| compound | space group | system | experiment | functional | remark | result |
|---|---|---|---|---|---|---|
| EuNi2B2C | I4/mmm | - | - | DFT (r2SCAN) | - | enthalpy of formation -0.41 eV per atom |
| MnNi3Al2 | P-3m1 | - | - | DFT (r2SCAN) | - | d ln μ/d ln V of the magnetic moment μ 0.51; bulk modulus (K) 167 GPa |
| CrRhAl5 | P4/mmm | - | - | DFT (r2SCAN) | - | Cr 3d orbital occupancy per atom 5.2; barycentre of the filled part of the Cr 3d band referenced to the Fermi energy -2.11 eV; Rh 4d orbital occupancy per atom 8.6; barycentre of the filled part of the Rh 4d band referenced to the Fermi energy -3.56 eV; Al 3p orbital occupancy per atom 2.1; barycentre of the filled part of the Al 3p band referenced to the Fermi energy -3.98 eV |
| NaBiSiS4 | P2_1/c | - | - | DFT (r2SCAN) | - | mean net atomic charge of Na from Bader analysis 0.89 e; mean net atomic charge of Bi from Bader analysis 1.42 e; mean net atomic charge of Si from Bader analysis 2.70 e; mean net atomic charge of S from Bader analysis -1.25 e |
| Mn4AlSnC2 | P-6m2 | - | - | DFT (r2SCAN) | - | magnitude of the C spin magnetic moment with spin-orbit coupling 0.29 μB |
| Ga3AsS3 | Cm | - | - | DFT (r2SCAN) | - | hole effective mass along [010] 0.27 m_e; hole eff. mass (13° from a) 2.1 m_e; hole effective mass at 13° from the normal to the ab plane 8.6 m_e |
| RhAgCu2 | Pmm2 | - | - | PET-OMAD-S (machine-learned potential) | - | lowest zone-center optical phonon frequency (negative if imaginary) 91.30 1/cm |
| BiMn16Si15O48 | P1 | - | - | r2SCAN+U | - | density 4.02 g/cm3; formation energy with respect to competing phases 29 meV per atom |
| YNi2Si2 | P4/nmm | - | - | DFT (r2SCAN) | - | mean Bader atomic volume of yttrium 14.1 Å³; mean Bader atomic volume of nickel 14.7 Å³; mean Bader atomic volume of silicon 14.9 Å³ |
| Ca3LuNP2 | Immm | - | - | DFT (PBEsol) | - | calculated band gap 0.28 eV |
| IrNiCuAl (110) surface | F-43m | t_film = 6.2 Å | - | hybrid DFT (HSE06) | doubtful: it includes the strain energy of another functional's geometry | surface energy 2.10 J m⁻² |
| Fe2Al3Si3 | P2_1/c | temp. 300 K | - | DFT (r2SCAN) | - | wavenumber below which vibrational modes carry 50% of the heat current 55 1/cm; wavenumber below which vibrational modes carry 90% of the heat current 181 1/cm |
| Ag5Al | P4/mmm | - | - | hybrid DFT (HSE06) | - | lowest zone-center optical phonon frequency (negative if imaginary) 56.82 1/cm |
| ordered Sn0.5Ge0.5SiC | I-4m2 | 1:1 superlattice | - | DFT (LDA) | - | calculated band gap 0.00 eV |
| InAlN2 | Pmm2 | - | - | DFT (r2SCAN) | - | average volume per atom 12.8 Å³ per atom |
| ordered Ge2.5Si1.5C | Imm2 | - | - | OFR2 | - | D(E) averaged from about 0.2 eV below to about 0.2 eV above EF 0.095 states/eV per atom |
| CrWF6 | R-3 | - | - | r2SCAN+U | - | averaged Cr self-IFC 447 N/m; averaged W self-IFC 440 N/m; averaged F self-IFC 149 N/m |
| Sr2Au6Ge3 | P-62m | - | - | DFT (r2SCAN) | - | absorption cross section per unit volume of a small sphere in water from 400 to 700 nm 22 μm²/μm³; absorption cross section per unit volume of a small sphere in water from 700 to 1350 nm 5.1 μm²/μm³ |
| Fe3RhAs8 | P2/m | - | - | DFT (r2SCAN) | - | rhodium electric field gradient (Vzz) 7.86 ×10²¹ V/m²; ηQ(Rh) 0.85 |
| TaRuPtPd | Pmmm | - | - | DFT (LDA) | doubtful: it includes the strain energy of another functional's geometry | enthalpy of formation -0.48 eV per atom |
| Ba2Bi2O2Se3 | C2/m | - | - | r2SCAN+rVV10 | - | conduction-band density-of-states effective mass 1.3 m_e; effective density of states at the conduction band edge at 300 K 3.7e+19 cm^-3; energy of the next conduction band above the lowest one 0.73 eV; hole effective mass mh* 0.56 m_e; effective hole mass for density of states calculations 0.83 m_e; VB effective density of states at 300 K 1.9e+19 cm^-3 |
| TiRuSb2O8 | Amm2 | - | - | SevenNet-0 (machine-learned potential) | - | enthalpy of formation -1.55 eV per atom |
| EuCd(OH)2Cl2 | P3m1 | - | - | DFT (r2SCAN) | - | mean net atomic charge of Eu from Bader analysis 1.65 e; mean net atomic charge of Cd from Bader analysis 1.27 e; mean net atomic charge of O from Bader analysis -1.28 e; mean net atomic charge of H from Bader analysis 0.58 e; mean net atomic charge of Cl from Bader analysis -0.76 e |
| Y3Zn4Ge4 | Immm | - | - | DFT (r2SCAN) | - | calculated band gap 0.00 eV |
| Pnma SnSe(100) on P42/mnm SnO2(100), fit 2 | - | - | - | r2SCAN+rVV10 | - | work of separation per unit area 0.480 J m⁻²; d_min (film–substrate) 2.42 Å; interface dipole potential -1.16 eV |
| rocksalt zirconium mononitride | - | dilute-limit Rh incorporation | - | DFT (r2SCAN) | it replaces Zr | ΔH_soln (at solute saturation) 2.47 eV; volume change -0.3 Å³ per solute atom; magnetic moment of the solute atom 1.4 μB; strongest solute–vacancy binding energy among neighboring sites 0.44 eV |
| half-Heusler MnNiSb | F-43m | - | ordered moment = 3.85 μB (half-Heusler, for Mn, spin moment only, XMCD sum rules), ordered moment = 0.19 μB (for Ni, at 15 K, by polarised neutron scattering) | HSE06+D3 | - | Mn spin moment 4.08 μB; Ni spin moment 0.10 μB |
| ordered TlHg0.5Cd0.5F3 | C2/m | - | - | DFT (r2SCAN) | - | mean net atomic charge of Tl from Bader analysis 0.89 e; mean net atomic charge of Hg from Bader analysis 1.31 e; mean net atomic charge of Cd from Bader analysis 1.49 e; mean net atomic charge of F from Bader analysis -0.77 e |
| ordered MgIn2Se1.5S2.5 | Cm | - | - | r2SCAN+rVV10 | - | average volume per atom 23.3 Å³ per atom |
| zirconium tin carbide MAX phase | - | - | - | B3LYP | - | K0 123 GPa |
| La4RuGe | C2/c | - | - | DFT (r2SCAN) | - | mean net atomic charge of La from Bader analysis 0.88 e; mean net atomic charge of Ru from Bader analysis -1.63 e; mean net atomic charge of Ge from Bader analysis -1.88 e |
| aluminium selenide | Cc | - | - | DFT (r2SCAN) | - | electron Fröhlich coupling constant α 0.69; electron Fröhlich polaron binding energy E_pol 24.0 meV; electron large-polaron effective mass 0.275 m_e; Fröhlich coupling constant for holes 1.66; hole Fröhlich polaron binding energy E_pol 60.3 meV; m_pol* (large hole polaron) 1.966 m_e |